Calculated properties

monoclinic ordered Hf0.5Ti0.5S3 (Pm, No. 6) (T/K = 600) was studied in r2SCAN+rVV10, where its frequency below which heat is carried (50%) equals 49 cm-1 and its frequency below which heat is carried (90%) equals 149 cm-1.
Within r2SCAN+rVV10, amorphous Hf88Ba12 oxynitride with 41% N (remark: a learned potential made the glass) is found to have an electronic dielectric constant of 5.41 and a static dielectric constant of 24.0.
Within PBEsol+DMFT, tetragonal Co4Au5 (I4/mmm, No. 139) is found to have a largest lasting moment of a d shell in the paramagnet of 1.650 μB and a largest instantaneous moment of a d shell of 1.874 μB.
Cl replacing O in germanium-oxygen glass (33.3 at.% Ge and 66.7 at.% O) (site-averaged, EF at the VBM, chemical potentials referenced to molecular Cl2 and O2) was studied in r²SCAN (remark: the same calculation in HSE06 failed its lab check; a learned potential made the glass), where its formation energy (charge +1) equals -0.14 eV, its formation energy (charge 0) equals 2.86 eV and its formation energy (charge -1) equals 5.67 eV.
AEL-type aluminium phosphate was studied in r²SCAN, where its electron density of states mass equals 0.62 m_e, its effective density of conduction states at 300 K equals 1.2e+19 per cm³, its distance to the next conduction band equals 1.02 eV, its hole mass equals 5.2 m_e, its hole density of states mass equals 7.3 m_e and its effective density of valence states at 300 K equals 4.9e+20 per cm³.
Sr3Si2B6O16 (P-1) was studied in r²SCAN, where its mean on site force constant (Sr) equals 106 N/m, its mean on site force constant (Si) equals 773 N/m, its mean on site force constant (B) equals 543 N/m and its mean on site force constant (O) equals 382 N/m.
the K0.5Na0.5TaO3/SrTiO3 heterojunction on a (001) Ba0.5Ca0.5TiO3 substrate was studied in a dielectric-dependent hybrid+SOC, where its hole barrier from the first layer into the second equals -0.494 eV, its calculated first layer's gap equals 4.01 eV and its calculated second layer's gap equals 3.45 eV.
Measurements on Cs2AgBiBr6 (Fm-3m) find a C44 of 10.1 GPa (single crystal, 293 K, Brillouin light scattering). Within r2SCAN+D4, Cs2AgBiBr6 (Fm-3m) is found to have an elastic constant C33 of 44.6 GPa, an elastic constant C44 of 8.2 GPa and an elastic constant C66 of 8.2 GPa.
Within r2SCAN+U, rhombohedral Ag3CrF6 (R-3c, No. 167) is found to have a magnetisation of 0.24 T.
Within r2SCAN+U, monoclinic Co2OF3 (C2/m, No. 12) is found to have an electron density of states mass of 4.3 m_e, an effective density of conduction states at 300 K of 2.3e+20 per cm³, a distance to the next conduction band of its spin of 0.21 eV, a distance to the conduction bottom of the other spin of 0.55 eV, a hole mass of 14 m_e and a hole density of states mass of 7.0 m_e.
Within r2SCAN+SOC, monoclinic Hf2ON2 (C2, No. 5) is found to have a valence spin splitting of 38 meV and a conduction spin splitting of 34 meV.
monoclinic NaBa2Cu3S5 (C2/m, No. 12) was studied in r²SCAN, where its electron effective mass equals 0.59 m_e.
Co8PtIr (P3m1) was studied in PBEsol+DMFT, where its largest lasting moment of a d shell in the paramagnet equals 1.029 μB, its largest instantaneous moment of a d shell equals 1.690 μB and its mass enhancement of the quasiparticles equals 2.279.
Within r²SCAN, a disordered solid solution of LaV0.25As0.75O4 (P2_1/c, No. 14) is found to have a mixing energy of -0.1 meV/atom, an interaction parameter of -0.002 eV per shared site, a density of 5.41 g/cm³ and a volume above Vegard's law of 0.0 %.
Within r2SCAN+SOC, hexagonal CaCdPb (P-62m, No. 189) (remark: The undoped crystal's own electrons and holes change the coefficient by 10 μV/K or more up to 10²⁰ per cm³ at 300 K, up to 10²¹ at 600 K and up to 10²¹ at 900 K, and the second set's often at heavier doping and lower temperature too. Those values, of which some even have their sign reversed, hang on the overlap, and on giving electrons and holes the same relaxation time. r2SCAN can close a real gap. HSE06 gives these bands no gap) is found to have a undoped conductivity over relaxation time (300 K) of 99 ×10¹⁸ per Ω m s, a undoped conductivity over relaxation time (600 K) of 98 ×10¹⁸ per Ω m s and a undoped conductivity over relaxation time (900 K) of 98 ×10¹⁸ per Ω m s.
Within r²SCAN, Hf9InAl2 (P4/mmm) is found to have a field gradient Vzz (In) of 1.66 ×10²¹ V/m², a field gradient's asymmetry (In) of 0.00, a quadrupole coupling size (In) of 31.0 MHz, a highest NQR line (In) of 5.17 MHz, a field gradient Vzz (Al) of -0.15 ×10²¹ V/m² and a field gradient's asymmetry (Al) of 0.00.
orthorhombic TeSe3O8 (Ama2, No. 40) (-1% [010] uniaxial strain) was studied in r2SCAN+rVV10+SOC, where its energy relative to the unstrained cell equals 0.138 meV/atom and its uniaxial stress, positive in tension equals -0.302 GPa.
Within r²SCAN, monoclinic SrAu6Ge2 (C2/m, No. 12) is found to have an absorption of a small sphere in water (400 to 700 nm) of 19 μm²/μm³ and an absorption of a small sphere in water (700 to 1350 nm) of 4.7 μm²/μm³.
orthorhombic NaIO2F2 (Cmcm, No. 63) (T/K = 300) was studied in r²SCAN, where its lattice thermal conductivity (a) equals 1.7 W/(m K), its lattice thermal conductivity (b) equals 1.1 W/(m K) and its lattice thermal conductivity (c) equals 1.9 W/(m K).
tetragonal ordered Ba0.25Sr0.75S (P4/mmm, No. 123) was studied in r²SCAN (remark: doubtful), where its electron effective mass equals 0.44 m_e.
Ti2NbPd (Fm-3m) was studied in AM05, where its volume equals 16 Å³/atom.
Within PET-OMat-S (machine-learned potential), Sc3S2 (R-3m) (+6.75% shear strain between [11-20] and [0001]) (remark: without LO-TO splitting) is found to have a highest zone-center phonon of 352 cm-1.
Within r2SCAN+rVV10 with HSE06 band edges, S vacancy in Cu2ZnGeTe3S (Cm) (in the growth that favours it most) is found to have a formation energy with Fermi level at valence band top (charge 0) of 1.50 eV, a formation energy with Fermi level at valence band top (charge -1) of 2.15 eV and a formation energy with Fermi level at valence band top (charge -2) of 3.13 eV.
rhombohedral ordered Ba0.8Sr0.2Te (R-3m, No. 166) was studied in r2SCAN+rVV10, where its rms displacement at 298 K (Ba, c) equals 0.112 Å, its rms displacement at 298 K (Ba, perpendicular to c) equals 0.109 Å, its rms displacement at 298 K (Sr, c) equals 0.112 Å, its rms displacement at 298 K (Sr, perpendicular to c) equals 0.113 Å, its rms displacement at 298 K (Te, c) equals 0.111 Å and its rms displacement at 298 K (Te, perpendicular to c) equals 0.110 Å.
monoclinic ZnInGaSe2S2 (C2, No. 5) (T/K = 600) was studied in r²SCAN, where its frequency below which heat is carried in 100 nm grains (50%) equals 45 cm-1 and its frequency below which heat is carried in 100 nm grains (90%) equals 80 cm-1.
Within r²SCAN, orthorhombic CaYCuS3 (Cmcm, No. 63) is found to have a mean Bader charge (Ca) of 1.55 e, a mean Bader charge (Y) of 1.99 e, a mean Bader charge (Cu) of 0.37 e and a mean Bader charge (S) of -1.31 e.
Holes in NiPt2Se6 (C2/m) was studied in HSE06+SOC, where its Seebeck coefficient at 900 K (doping 1e+18 per cm³) equals -88 μV/K, its Seebeck coefficient at 900 K (doping 1e+19 per cm³) equals -79 μV/K, its Seebeck coefficient at 900 K (doping 1e+20 per cm³) equals 13 μV/K and its Seebeck coefficient at 900 K (doping 1e+21 per cm³) equals 68 μV/K.
Within r²SCAN, tetragonal LaAu2Si2 (I4/mmm, No. 139) is found to have a rms displacement along one axis at 298 K (La) of 0.078 Å, a rms displacement along one axis at 298 K (Au) of 0.101 Å and a rms displacement along one axis at 298 K (Si) of 0.085 Å.
In the lab, unstrained LaCuO3 (R-3c) shows a volume of 11.54 Å³/atom (diffraction). LaCuO3 (R-3c) (+1.2% uniaxial strain along [11-20]) was studied in PBEsol, where its volume equals 11 Å³/atom.
The (101) surface of PuRuB2 (Pnma) (ending in Ru over 2 Pu) was studied in r²SCAN, where its work function equals 2.6 eV.
In5As3S3 (Pmm2) was studied in r2SCAN+rVV10, where its elastic constant (C44) equals 14.3 GPa, its elastic constant (C55) equals 25.7 GPa and its elastic constant (C66) equals 4.3 GPa.
monoclinic SrNiSb (C2/m, No. 12) was studied in r2SCAN+rVV10, where its bulk modulus equals 51 GPa.